trigonal Br$_{7}$Nb$_{3}$S in P3m1, #156 by r2SCAN and r2SCAN+rVV10 → refractive indices for light polarised (across c) 2.639, refractive indices for light polarised (along c) 2.216
Sr2(NO3)(OH)3 in P-62m by DFT-r2SCAN → refractive indices for light polarised (across c) 1.670, refractive indices for light polarised (along c) 1.590
rhombohedral In$_{7}$Te$_{10}$ in R32, #155 by DFT-r2SCAN → refractive indices for light polarised (across c) 2.865, refractive indices for light polarised (along c) 2.976
trigonal AsCaMg$_{2}$P in P3m1, #156 by DFT-r2SCAN → refractive indices for light polarised (across c) 2.694, refractive indices for light polarised (along c) 2.745
BiV3O9 in C2221 by DFT-r2SCAN → refractive indices for light polarised (along a) 2.141, refractive indices for light polarised (along b) 2.109, refractive indices for light polarised (along c) 2.048
orthorhombic Al$_{4}$CaO$_{8}$Sr in Imm2, #44 by DFT-r2SCAN → refractive indices for light polarised (along a) 1.677, refractive indices for light polarised (along b) 1.694, refractive indices for light polarised (along c) 1.688
BiAlO3 in R3m by DFT-r2SCAN → refractive indices for light polarised (across c) 2.328, refractive indices for light polarised (along c) 2.253
tetragonal HgMg$_{2}$Se$_{5}$Zn$_{2}$ in I-4m2, #119 by r2SCAN and r2SCAN+rVV10 → refractive indices for light polarised (across c) 2.485, refractive indices for light polarised (along c) 2.401
tetragonal GaInN$_{2}$ in I-42d, #122 by DFT-r2SCAN → refractive indices for light polarised (across c) 2.647, refractive indices for light polarised (along c) 2.634
hexagonal BaGaO$_{7}$YZn$_{3}$ in P6$_{3}$mc, #186 by DFT-r2SCAN → refractive indices for light polarised (across c) 1.942, refractive indices for light polarised (along c) 1.943
GaPO4 in C2221 by DFT-r2SCAN → refractive indices for light polarised (along a) 1.571, refractive indices for light polarised (along b) 1.568, refractive indices for light polarised (along c) 1.562; vs measured: GaPO4 (P3121): refractive index 1.599 (single crystal, in the basal plane), refractive index 1.611 (single crystal, along c)
tetragonal Au$_{2}$CaF$_{12}$ in P-4m2, #115 by DFT-r2SCAN → refractive indices for light polarised (across c) 1.599, refractive indices for light polarised (along c) 1.594
monoclinic B$_{3}$BaLiS$_{6}$ in Cc, #9 by DFT-r2SCAN → refractive indices for light polarised (at θ = 15° from z and φ = 180° from x) 1.744, refractive indices for light polarised (along b) 2.103, refractive indices for light polarised (at θ = 75° from z and φ = 0° from x) 2.113
MgZnSe2 in Pmn21 by r2SCAN and r2SCAN+rVV10 → refractive indices for light polarised (along a) 2.280, refractive indices for light polarised (along b) 2.254, refractive indices for light polarised (along c) 2.296
monoclinic Ca$_{5}$N$_{5}$Nb in Cm, #8 by DFT-r2SCAN → refractive indices for light polarised (at θ = 83° from z and φ = 0° from x) 2.359, refractive indices for light polarised (along b) 2.370, refractive indices for light polarised (at θ = 7° from z and φ = 180° from x) 2.502
tetragonal Al$_{2}$MgN$_{4}$Si in I-42m, #121 by DFT-r2SCAN → refractive indices for light polarised (across c) 2.043, refractive indices for light polarised (along c) 2.079